Calculated properties

formula	symmetry	case	observed	theory	remark	magnetic moment per atom [μB/atom]
Sc5O2	C2/c	-	-	r²SCAN	-	0.00
C4 Cl1 Ga3 Sc2 Zr6	P6̄m2	-	-	r²SCAN	-	0.00
O28 Si1 Sn3 Ti4 Y8	P2/m	-	-	r2SCANh	-	0.00
CoPdZn6	P4/mmm	-	-	r²SCAN	-	0.00
ilmenite NiTiO3	R-3	+4.5% uniaxial strain along [1-100]	unstrained NiTiO3 (R-3): saturation moment per atom 0.446 μB (in a saturating field, 1.5 K, pulsed-field magnetisation)	AM05+U	not the ground state	0.40
B1 Se2	P2₁/c	-	-	HSE06+D3	-	0.00
F5 Fe1 Rb2	P4/mmm	-	-	TASK	-	0.00
Am1 Co1 Cs1 S3	Cmcm	-	-	r2SCAN+rVV10	-	0.00